{"compound": "La2NiCu3", "space_group": "Imm2", "system": "double counting: fixed, bands: r2scan, kelvin: 600", "method": "r2SCAN+DMFT at 600 K with a fixed double counting, paramagnetic", "band gap of the paramagnetic state from DMFT [eV]": 0.0, "mass enhancement m*/m from DFT+DMFT": 1.05, "max. long-lived local moment m_z (DMFT, PM phase) [μ_B]": 0.05, "largest unscreened (instantaneous) local moment along one axis within DMFT [μ_B]": 0.95}
{"compound": "Pt4B3", "space_group": "C2/c", "method": "r2SCAN", "⟨q_Bader⟩(Pt) [e]": -0.35, "⟨q_Bader⟩(B) [e]": 0.46}
{"compound": "amorphous SiO2-SrO-La2O3 (molar ratio 74.7:20:5.3)", "method": "r2SCAN+rVV10", "remark": "a learned potential made the glass", "minimum thermal conductivity at 300 K (Cahill-Pohl model) [W/m-K]": 0.88, "Cahill-Pohl minimum thermal conductivity at high temperature [W/m-K]": 0.98, "longitudinal wave velocity [km s⁻¹]": 4.90, "shear sound velocity [km s⁻¹]": 2.76}
{"compound": "Fe6BP2", "space_group": "P-62m", "method": "r2SCAN", "cell volume per atom [Å³ per atom]": 10}
{"compound": "Sb3O2S2", "space_group": "C2/m", "method": "r2SCAN+rVV10", "interband imaginary permittivity ε″ at 3 eV": 11, "interband imaginary permittivity ε″ at 5 eV": 7.8}
{"compound": "In2SeCl4", "space_group": "I4/mmm", "method": "PBEsol", "bulk modulus B_0 [GPa]": 16}
{"compound": "Ni2Mn3Fe(PO4)6", "space_group": "P1", "method": "r2SCAN+U", "Pugh's ratio B/G": 3.60, "longitudinal sound velocity v_L [km s⁻¹]": 7.55, "transverse sound velocity [km s⁻¹]": 3.40, "Debye sound velocity v_D [km s⁻¹]": 3.84, "Debye temperature (Θ_D) [K]": 504, "minimum lattice thermal conductivity κ_min [W/m-K]": 1.6}
{"compound": "TiCoIrPt", "space_group": "Pmmm", "method": "r2SCAN", "shear modulus of elasticity [GPa]": 132, "Young's modulus of elasticity [GPa]": 335, "Poisson ratio": 0.27, "D_calc [g cm⁻³]": 14.9, "bulk modulus of elasticity [GPa]": 241, "A^U": 0.58}
{"compound": "ordered Ca2Mg0.5Zn0.5", "space_group": "F-43m", "method": "r2SCAN", "net spin moment [μB per atom]": 0.0}
{"compound": "ZnGeN2", "space_group": "R-3m", "method": "SevenNet-l3i5 (machine-learned potential)", "remark": "without LO-TO splitting", "highest phonon wavenumber at q = 0 (without LO–TO splitting) [cm^-1]": 549, "lab value": "ZnGeN2 (Pna21): highest zone-centre phonon 785.9 cm⁻¹ (single crystal, polarized micro-Raman)"}
{"compound": "Zr2Nb2C3N(01-18) slab", "space_group": "R-3m", "method": "r2SCAN", "vacuum work function [eV]": 3.1}
{"compound": "BaZnGe", "space_group": "P63/mmc", "method": "r2SCAN", "size of the Ge NMR quadrupolar coupling C_Q [MHz]": 14.8, "highest-frequency Ge NQR line [MHz]": 2.47}